| Formula | Symmetry | System | Theory | Remark | Result | experimental value |
|---|---|---|---|---|---|---|
| trigonal Ru6Co4CuNi | P3m1, trigonal | SL with (m, n) = (2, 2) | MACE-MPA-0 (machine-learned potential) | - | formation energy 0.1 eV/atom | - |
| cubic MgHfPdIn | F-43m, cubic | - | r2SCAN meta-GGA | - | interband ε2 (3 eV) 8.6; interband ε2 (5 eV) 8.4 | - |
| monoclinic CrGaSe3 | P21/m, monoclinic | spins antiparallel between neighbouring (010) planes | DFT-LDA | doubtful: it includes the strain energy of another functional's geometry | energy relative to the ferromagnetic start -4.25 meV per Cr atom | - |
| orthorhombic Cs2XeF6(130) surface | Cmce, orthorhombic | - | r2SCAN meta-GGA | perhaps lowered by a distortion | surface energy 0.1 J/m2 | - |
| orthorhombic Tl2CrSnF6 | Pmmn, orthorhombic | - | r²SCAN+U | - | field gradient Vzz (Sn) -15.5 ×10²¹ V/m²; field gradient's asymmetry (Sn) 0.87 | - |
| monoclinic CuGa2(SeO3)4 | P21/c, monoclinic | - | r²SCAN+U+rVV10 | - | mean Bader basin volume (Cu) 10.2 Å³; mean Bader basin volume (Ga) 7.0 Å³; mean Bader basin volume (Se) 15.9 Å³; mean Bader basin volume (O) 14.0 Å³ | - |
| monoclinic Y2RuGe | P21/m, monoclinic | - | r2SCAN meta-GGA | - | permittivity at 633 nm (ε1) -3.1; permittivity at 633 nm (ε2) 19 | - |
| MgCuP | Pnma | Li on Mg's site, in the growth that favours it most | r²SCAN with HSE06 band edges | - | formation energy with Fermi level in mid gap -0.14 eV | - |
| rhombohedral MoAu3 | R-3m, rhombohedral | - | MACE-MPA-0 (machine-learned potential) | - | elastic constant C44 25.07 GPa; Poisson's ratio (Hill average) 0.426; longitudinal speed of sound in a polycrystal 3.309 km/s; transverse speed of sound in a polycrystal 1.189 km/s; elastic Debye temperature 155.5 K | - |
| Co4InSe8 | F-43m | - | r2SCAN meta-GGA | - | nearest neighbours (Co–Se) 2.36 Å; nearest neighbours (In–Se) 2.54 Å | - |
| monoclinic MnGa2I6Cl2 | C2/m, monoclinic | - | r²SCAN+U+rVV10 | - | largest spin moment within a sphere 4.51 μB | - |
| LiCaMoF6 | P42nm | - | r²SCAN+U | - | quadrupole coupling size (Ca) 2.44 MHz; highest NQR line (Ca) 0.522 MHz; field gradient Vzz (Mo) 2.91 ×10²¹ V/m²; field gradient's asymmetry (Mo) 0.15; quadrupole coupling size (Mo) 1.55 MHz; highest NQR line (Mo) 0.462 MHz | - |
| monoclinic Ba6Sn2NBr | P21/c, monoclinic | - | G0W0 from r²SCAN | - | electrons' onset of fast impact ionisation by G0W0 2.1 eV; holes' onset of fast impact ionisation by G0W0 5.4 eV; lifetime of electrons 15 eV above the conduction bottom by G0W0 0.34 fs; calculated band gap by G0W0, as the ionisation rates use it 1.09 eV | - |
| monoclinic Ca3Zn2Si4 | C2/m, monoclinic | - | r2SCAN meta-GGA | - | states at the Fermi level per eV per atom of its element (Ca 3d) 0.32; states at the Fermi level per eV per atom of its element (Zn 3d) 0.005; states at the Fermi level per eV per atom of its element (Si 3p) 0.14 | - |
| MgSe | P63/mmc | temperature: 300 | Boltzmann equation in PET-MAD, on a structure that the potential relaxed and DFT didn't | - | mean lattice thermal conductivity at 300 K by the Boltzmann equation in a learned potential 5.48 W/(m K); lattice thermal conductivity in its best direction at 300 K by the Boltzmann equation in a learned potential 6.75 W/(m K); lattice thermal conductivity in its worst direction at 300 K by the Boltzmann equation in a learned potential 4.85 W/(m K); ratio of the best direction's lattice thermal conductivity to the worst's at 300 K by the Boltzmann equation in a learned potential 1.39; mean lattice thermal conductivity with one isotope of each element at 300 K by the Boltzmann equation in a learned potential 5.67 W/(m K); mean width of the phonons, as a share of their frequency, at 300 K by the Boltzmann equation in a learned potential 2.69 % | - |
| triclinic BaAu2F12 | P1, triclinic | - | r²SCAN+rVV10 | - | mean Bader charge (Ba) 1.78 e; mean Bader charge (Au) 2.19 e; mean Bader charge (F) -0.51 e | - |
| TlGeSbO6 | P-31c | - | r2SCAN meta-GGA | - | quadrupole coupling size (O) 7.04 MHz; highest NQR line (O) 2.11 MHz | - |
| tetragonal ZrGa2Al | I-4m2, tetragonal | - | HSE03+SOC | - | density of states within about 0.2 eV of the Fermi level 0.263 states/eV per atom; mean Fermi velocity 7.871 10⁵ m/s | - |
| orthorhombic RbLiCl2 | Cmcm, orthorhombic | - | r²SCAN and r²SCAN+rVV10 | - | static dielectric constant 8 | - |
| rhombohedral Y2BiTe | R-3m, rhombohedral | - | r²SCAN+rVV10 | - | shear modulus 36.3 GPa; Young's modulus 91.6 GPa; Poisson ratio 0.26; density 7.10 g/cm³; hydrostatic bulk modulus 63.6 GPa; universal anisotropy index 1.8 | - |
| GaN | - | iron–boron complex (Fe_Ga–B_Ga) | HSE06 hybrid DFT | - | transition level above valence band (+1/0) 0.23 eV; transition level below conduction band (+1/0) 2.96 eV; transition level above valence band (0/-1) 2.59 eV; transition level below conduction band (0/-1) 0.61 eV | - |
| rhombohedral AgMnS2 | R3m, rhombohedral | - | GGA-PBEsol | - | density of states within about 0.2 eV of the Fermi level 0.423 states/eV per atom; mean Fermi velocity 2.790 10⁵ m/s; spin polarisation near the Fermi level -48.89 %; largest spin moment on one atom 2.084 μB; magnetocrystalline anisotropy (positive for an easy axis) -0.064 meV/atom; magnetocrystalline anisotropy per volume (positive for an easy axis) -0.640 MJ/m³ | - |
| IrPtNi2Al4 | I4mm | -1.5% uniaxial strain along [110] | r2SCAN meta-GGA | - | mean transverse strain 0.642 % | - |
| orthorhombic CuGaS2 | Pmn21, orthorhombic | - | r²SCAN with spin–orbit coupling | The undoped crystal's own electrons and holes change the coefficient by 10 μV/K or more up to 10¹⁹ per cm³ at 300 K, up to 10²⁰ at 600 K and up to 10²⁰ at 900 K, and the second set's often at heavier doping and lower temperature too. Those values, of which some even have their sign reversed, hang on the gap, and on giving electrons and holes the same relaxation time. r2SCAN can close a real gap. HSE06 gives these bands a gap of 0.73 eV | undoped conductivity over relaxation time (a, 300 K) 1.2 ×10¹⁸ per Ω m s; undoped conductivity over relaxation time (a, 600 K) 3.2 ×10¹⁸ per Ω m s; undoped conductivity over relaxation time (a, 900 K) 5.8 ×10¹⁸ per Ω m s; undoped conductivity over relaxation time (b, 300 K) 0.44 ×10¹⁸ per Ω m s; undoped conductivity over relaxation time (b, 600 K) 1.2 ×10¹⁸ per Ω m s; undoped conductivity over relaxation time (b, 900 K) 2.1 ×10¹⁸ per Ω m s | - |
| tetragonal HfZrN2(001) surface | I41/amd, tetragonal | - | r2SCAN meta-GGA | - | surface energy 1.6 J/m2 | - |
| spinel MgAl2S4 | - | - | HSE06 hybrid DFT | - | calculated least direct gap 3.53 eV | MgAl2S4 (Pnma): band gap 4.33 eV (single crystal, 13 K, optical absorption) |
| monoclinic Sr2Ag(BO3)2 | C2/m, monoclinic | - | r2SCAN meta-GGA | - | elastic constant (C11) 79.8 GPa; elastic constant (C12) 45.9 GPa; elastic constant (C13) 45.3 GPa; elastic constant (C22) 228 GPa; elastic constant (C23) 77.0 GPa; elastic constant (C33) 158 GPa | - |
| orthorhombic NiPdPt2O6 | Cmmm, orthorhombic | - | r²SCAN+U and HSE06 | - | highest polar longitudinal frequency 750 cm-1 | - |
| VCu | P4/nmm | - | r2SCAN meta-GGA | - | density 7.55 g/cm³; energy above competing phases 12 meV/atom; cohesive energy 4.27 eV/atom; states at Fermi level 0.60 per eV per atom | - |
| tetragonal BaAuGe3 | I4mm, tetragonal | - | r2SCAN meta-GGA | - | volume 23 Å³/atom | - |
| monoclinic Ba3Al2Sb4 | C2/m, monoclinic | - | HSE06 hybrid DFT | - | calculated band gap with spin-orbit coupling 0.00 eV | - |
| Janus SnSeS | P3m1, trigonal | nitrogen-on-sulfur substitution | r²SCAN+rVV10 with HSE06 band edges | - | emission width at 300 K (hole capture at charge -1) 0.38 eV | - |